crystal  space group  system  functional  calculated bandgap [eV]  measured
KMgRhF6  Pna21  -  HSE  4.37  -
SnCaSe2  R-3m  -  HSE  1.46  -
Hf3ZrC2Si2  Pm  -  r²SCAN  0.00  -
MgK4Cl6  R-3c  -  r2SCAN+rVV10  5.72  -
c-BN  -  -  GW (G0W0@PBE)  6.05  band gap = 6.4 eV (zincblende, 300 K)
AlGaO3  R3m  +1.5% biaxial strain in the (0001) plane  HSE06@PBE  4.02  AlGaO3 (alloy, R-3c): band gap = 6.45 eV (film, XPS energy-loss onset)
La2Ca2N3I  R-3m  no spin  HSE  1.71  -
sphalerite (ZnS)  -  +2.4% biaxial strain in the (001) plane  GGA-PBEsol  1.90  unstrained ZnS (β, F-43m): band gap = 3.6 eV (0 K)
rock-salt SrS  -  at 8 GPa  GGA-PBEsol  1.99  SrS (Fm-3m) at ambient pressure: band gap = 4.1 eV
Sn2MgCaO6  R3  -  HSE  3.96  -
tetragonal GeS2  I-42d  -  HSEsol  3.63  GeS2 (phase not stated): band gap = 3.4 eV
Ni4HfAs2  -  (001)-cut slab, about 8 Å thick (on the ordered crystal's own axes)  HSE  0.00  -